{"compound": "rock-salt lithium hydride (LiH)", "method": "DFT (PBE)", "remark": "doubtful", "isotropically averaged linear thermal expansion coefficient (TEC) at 300 K [10⁻⁶/K]": 29.92, "Grüneisen constant γ at 300 K": 1.166, "C_P(T = 300 K) [J/(mol K)]": 28.06, "entropy at 298.15 K [J/(mol K)]": 18.874, "measured": "linear thermal expansion coefficient = 42 10⁻⁶/K (298 K, X-ray lattice constant), heat capacity = 27.96 J/(mol K) (298 K), standard entropy = 20 J/(mol K) (298.15 K, evaluated compilation)"}
{"compound": "MgAl2H8 (magnesium alanate)", "space_group": "#1", "method": "PBEsol, harmonic", "phonon zero-point energy (ZPE) with the PBEsol functional [meV per atom]": 154.9, "phonon entropy at 298 K calculated with the PBEsol functional [J/(mol K)]": 107, "harmonic lattice specific heat at 298 K computed with the PBEsol functional [J/(mol K)]": 114, "measured": "MgAl2H8 (P-3m1): heat capacity = 136 J/(mol K) (298 K, Calvet microcalorimetry)"}